First-principles data

## alpha-GaN, +3% biaxial strain in the (11-20) plane, other dimensions held
r2SCAN results
remark: without LO-TO splitting
maximum zone-center phonon frequency (no LO-TO splitting): 639 1/cm
measured: unstrained GaN (P63mc): highest zone-centre phonon 692 cm⁻¹ (300 K, inelastic x-ray scattering)